We ran r2SCAN+rVV10 on Fr2YAgCl6 (Fm-3m) and found that its position of the highest-frequency peak in the chlorine NQR spectrum is 5.81 MHz.
We ran HSE06 on Cu2ZnTiS4 (I-4) (remark: doubtful) and found that its hole effective mass mh* harmonically averaged over directions is 1.169 m_e.
We ran r2SCAN-L on a rhenium atom occupying a titanium lattice site in cubic TiC (sublattice concentration 1/16) (remark: doubtful) and found that its substitution energy is 2.37 eV.
When TlInSeCl6 (I-4) is calculated with PBEsol, the average electronic part of the relative permittivity is 5.131 and the polarization-averaged long-wavelength refractive index is 2.265.
When a chromium-on-gallium antisite defect in RbGaCr2O8 (C2/m) is calculated with r2SCAN with HSE06 band edges (remark: further charges may be stable), the photoluminescence linewidth at 300 K for recombination of a conduction-band electron with the defect in charge state +1 is 0.58 eV.
We ran r2SCAN on VW (P4/nmm) and found that its shortest V–V distance is 2.63 Å and its V–W nearest-neighbor distance is 2.66 Å.
We ran r2SCAN on La2Ni3ZnSi4 (P-4m2) and found that its DOS at EF is 0.39 per eV per atom.
We ran r2SCAN+U on ZnMnFe4O8 (F-43m) (calculated at 600 K) and found that its frequency below which phonons contribute 50% of κL is 59 cm^-1 and its frequency below which phonons contribute 90% of κL is 155 cm^-1.
We ran HSE06 on ordered Ta0.5Nb0.5Mo6 (R-3) (biaxial ε∥ = +0.75%, (0001) plane) and found that its average DOS within approximately ±0.4 eV of the Fermi level is 0.413 states/eV per atom.
We ran r2SCAN on Pd3CuAg2 (P-3m1) and found that its ρλ product along the least favorable axis is 15.9 ×10⁻¹⁶ Ω m².
We ran WC on ordered ZnS0.8Te0.2 (R3m) and found that its ΔHf is -0.66 eV atom⁻¹.
We ran r2SCAN on IrPTe (P21/c) and found that its 1D u_rms(Ir) at 0 K is 0.026 Å, its 1D u_rms(P) at 0 K is 0.041 Å and its 1D u_rms(Te) at 0 K is 0.030 Å.
We ran TM on CaScSeS (R3m) and found that its ΔHf is -1.98 eV atom⁻¹.
We ran r2SCAN+rVV10 on amorphous As37Se63 (remark: a learned potential made the glass) and found that its optical dielectric constant is 8.15 and its static relative permittivity is 11.2.
We ran r2SCAN on Cu2SF (Imma) and found that its real part of the dielectric constant at a wavelength of 633 nm is -3.1 and its imaginary part of the dielectric constant at a wavelength of 633 nm is 4.7.
We ran HSE12s on the (100) facet of trirutile-type NiTa2O6 (7.1 Å thick film) and found that its surface electron affinity (EA) is 4.68 eV.
When C18H22Cl4N6O4Pt (P-1) is calculated with HSE06, the calculated minimum direct band gap is 3.26 eV, the calculated fundamental gap including spin–orbit effects is 3.25 eV and the calculated direct band gap with SOC is 3.25 eV.
When BeP2 (P21/c) is calculated with PBEsol, the average volume per atom is 16.0 Å3/atom.
We ran r2SCAN on Ca3In11 (Immm) and found that its In 5s electron count per atom (filled states) is 1.2, its occupied In 5s band center relative to the Fermi level is -5.54 eV, its In 5p electron count per atom (filled states) is 2.2 and its occupied In 5p band center relative to the Fermi level is -3.17 eV.
When Sr2PtAl (R3m) is calculated with r2SCAN+rVV10, the bare Drude plasma energy is 4.15 eV, the smallest principal value of unscreened ħω_p is 3.06 eV, the lowest plasmon energy is 6.98 eV, the plasmonic quality factor −ε1/ε2 at 633 nm is 0.85, the solar absorptivity of the opaque material is 38 % and the T_vis of a 10 nm film is 51 %.
We ran r2SCAN+rVV10 on MnPtCl6 (R-3) (remark: doubtful: it includes the strain energy of another functional's geometry) and found that its ΔHf is -1.01 eV atom⁻¹.
When hexagonal SrAl2O4 (P63) is calculated with r2SCAN, the wavenumber shift per unit pressure of the highest-lying mode is 4.9 cm-1/GPa, the γi of the highest-frequency mode is 0.46, the lowest mode Grüneisen constant from 50 cm-1 upwards is -1.0 and the bulk modulus of elasticity is 87 GPa.
When the (130) surface of CsScS2 (C2/c) is calculated with r2SCAN, the surface energy γ is 0.16 J/m².
We ran r2SCAN on PbVO2(PO4) (P21/c) and found that its average volume per atom is 12.9 Å3/atom. When PbVO2(PO4) (P21/c) is measured, the volume is 12.87 Å³/atom (diffraction).
We ran r2SCAN+U on Ag2CuMnF8 (C2) and found that its F 2p electron count per atom (filled states) is 5.7 and its occupied F 2p band center relative to the Fermi level is -4.16 eV.
When (NO)(SO3Cl) (P21/c) is calculated with HSE06, the calculated bandgap is 3.38 eV.
When NiTaNb2W4 (C2/m) is calculated with PBEsol, the average DOS within approximately ±0.2 eV of the Fermi level is 0.808 states/eV per atom.
When hole carriers in spinel CdSc2S4 is calculated with HSE06 with spin–orbit coupling, the S at carrier concentration 1e+18 cm⁻³ and T = 300 K is 553 uV/K, the S at carrier concentration 1e+19 cm⁻³ and T = 300 K is 357 uV/K, the S at carrier concentration 1e+20 cm⁻³ and T = 300 K is 179 uV/K and the S at carrier concentration 1e+21 cm⁻³ and T = 300 K is 63 uV/K.
We ran r2SCAN+rVV10 on KNa2AcBr6 (R3) and found that its average volume per atom is 34.2 Å3/atom.
We ran r2SCAN on TlAsTeO6 (P-31c) and found that its ΔHf is -1.14 eV atom⁻¹.
When Mg4AuIn (Pmmm) is calculated with r2SCAN, the C44 is 40.0 GPa, the C55 is 15.8 GPa and the C66 is 25.2 GPa.
When a neutral H interstitial in Fr2MgH4 (I4/mmm) (35-atom cell) is calculated with r2SCAN, the maximum host-atom displacement is 0.103 Å.